First-principles data

1. sphalerite zinc telluride, (v_Te–P_Te) defect complex: HSE06 (remark: the host may rearrange around P_Te–v_Te(-1); P_Te–v_Te can rearrange into a lower defect) net spin moment (charge -1) 0 μB
2. BrEuHO (C2/m): r2SCAN hole mass (along b) 50 m_e
3. barium gallium ruthenium oxide Ba₂GaRuO₆ (Fm3̄m): r2SCAN energy above hull 8 meV/atom, cohesive energy 5.27 eV/atom, density 7.07 g/cm³
4. HLi₄Si₂ (Cmmm): r2SCAN unscreened plasma energy of free electrons 3.79 eV, least unscreened plasma energy over polarisations 1.91 eV, lowest plasmon 1.70 eV, interband onset 0.64 eV, width of clear window above plasmon 0.00 eV, sunlight absorbed by an opaque piece 60 %
5. β-Al₁.₂₅In₀.₂₅Ga₀.₅O₃/β-Ga₂O₃ heterojunction, strained to β-Al₁.₂₅In₀.₂₅Ga₀.₅O₃ (010): a dielectric-dependent hybrid + spin-orbit coupling (remark: this method failed a lab check: barrier for holes) hole barrier from the first layer into the second -0.133 eV
6. CdGaO₅Sb (C2/c), 121Sb nuclear gamma resonance (NGR) spectrum: r2SCAN isomer shift against InSb (Sb) 8.51 mm/s, quadrupole coupling (Sb) 1.78 mm/s, field gradient Vzz (Sb) -4.07 ×10²¹ V/m², field gradient's asymmetry (Sb) 0.49
7. ordered ScSbSe₀.₅S₂.₅ (Pm): HSE06+D3 density 3.964 g/cm³, mean distance to the nearest neighbour 2.549 Å, lattice constant a 6.838 Å, lattice constant b 3.755 Å, lattice constant c 9.344 Å, β of the conventional cell 90.65 °
8. ordered In₀.₂Al₀.₈N (I4̄m2): PBEsol lowest optical phonon at the zone centre (negative if imaginary) 116.9 cm⁻¹, mean electronic relative permittivity 5.231, long-wavelength refractive index (mean over directions) 2.287, birefringence (extraordinary less ordinary index) 0.016; vs measured: In0.2Al0.8N (alloy, P63mc): electronic permittivity 4.8 (film, along c, 300 K, spectroscopic ellipsometry), size of the birefringence 0.068 (film, at 413 nm, optically positive, spectroscopic ellipsometry)
9. Zn2GeSiP4 (I-4), at 600 K: r2SCAN lattice thermal conductivity (a) 14 W/(m K), lattice thermal conductivity (b) 14 W/(m K), lattice thermal conductivity (c) 13 W/(m K)
10. lanthanum scandium bismuth phosphide La₂Sc₂Bi₂P (I4/mmm): r2SCAN+rVV10 plasma frequency 2.81 eV, rms Fermi velocity 3.28 ×10⁵ m/s, resistivity times mean free path 21.8 ×10⁻¹⁶ Ω m², lowest plasma frequency 2.40 eV, highest plasma frequency 3.00 eV, resistivity times mean free path along best axis 19.4 ×10⁻¹⁶ Ω m²
11. potassium cadmium palladium oxide K₂CdPdO₄ (P2/m): r2SCAN mean Bader charge (K) 0.82 e, mean Bader charge (Cd) 1.22 e, mean Bader charge (Pd) 1.41 e, mean Bader charge (O) -1.07 e
12. GaAl3N4 (Amm2): PBEsol lowest optical phonon at the zone centre (negative if imaginary) 168.7 cm⁻¹, mean lattice thermal conductivity at 300 K 121.8 W/(m K), mean lattice thermal conductivity at 300 K with a single isotope of each element 127.1 W/(m K)